crystal; space group; system; theory; remark; computed E_g [eV]; lab value
TiO2; No. 227; -; HSE06; -; 4.94; TiO2 (anatase, I41/amd): band gap = 3.2 eV (bulk)
HfTeH2; No. 160; -; LDA; doubtful: the gap is so narrow that the bands may be crossed or inverted; 0.06; -
Cu6AuSn; No. 187; -; r2SCAN; -; 0.00; -
LiYAuGa; No. 216; -; M11-L; -; 0.00; -
WMo; No. 67; -; r2SCAN; -; 0.00; -
SiGe5O12; No. 8; at 6 GPa; evGW0@r2SCAN; -; 7.00; -
BaIn2O4; No. 14; at the r²SCAN equilibrium geometry; DD-RSH-CAM with spin-orbit coupling; -; 3.75; band gap = 2.8 eV (monoclinic, powder, diffuse reflectance)
C28H28N2O8; P-1; -; HSE06; -; 3.78; -